Calculated properties

MACE-MPA-0+D3(BJ) (machine-learned potential) gives cubic Pb2ZrTiO6 (PZT 50/50) (space group #225) an average volume per atom of 13.4 Å³/atom.
RPBE gives CTGS (CTGS) an average volume per atom of 13.2 Å³/atom. In experiments on Ca3Ga3TaSi2O14 (P321), the volume is 12.35 Å³/atom (diffraction).
PBEsol gives NbV2Zn3 (space group C2/m) an average volume per atom of 13.9 Å³/atom.
HSE06 predicts that Ti4NbCo (space group P4/mmm) (remark: doubtful) has an average volume per atom of 16.2 Å³/atom.
HSE12 gives cubic NbCu2 (space group #227) an average volume per atom of 13.9 Å³/atom.
PET-OMat-S (machine-learned potential) predicts that rhombohedral Ta2W4Mo (space group #166) has an average volume per atom of 16.6 Å³/atom.
SevenNet-0 (machine-learned potential) gives orthorhombic W2IrPt (space group #25) (3 + 3 superlattice) an average volume per atom of 15.5 Å³/atom.
r2SCAN+U predicts that langbeinite-type Rb2Ni2(SO4)3 has an average volume per atom of 12.9 Å³/atom.
r2SCAN predicts that hexagonal CrMnAs (space group #189) has an average volume per atom of 15.8 Å³/atom.
PBEsol predicts that orthorhombic ordered MgS0.25Se0.75 (space group #25) has an average volume per atom of 25.2 Å³/atom.
MACE-MPA-0 (machine-learned potential) gives trigonal Ti2CoPd2Si4 (space group #164) an average volume per atom of 15.8 Å³/atom.
MACE-MPA-0 (machine-learned potential) predicts that trigonal Zr2Ni12Si7 (space group #147) has an average volume per atom of 12.6 Å³/atom.
r2SCAN gives KMnUS3 (space group Cmcm) an average volume per atom of 25.4 Å³/atom.
r2SCAN+SOC gives hexagonal Ti4GaSn (space group #187) an average volume per atom of 17.1 Å³/atom.
SevenNet-0+D3(BJ) (machine-learned potential) predicts that Cd2BiPO6 (space group Cmc21) has an average volume per atom of 13.6 Å³/atom.
SevenNet-l3i5 (machine-learned potential) predicts that tetragonal ZrTiNi2Ge4 (space group #99) has an average volume per atom of 15.2 Å³/atom.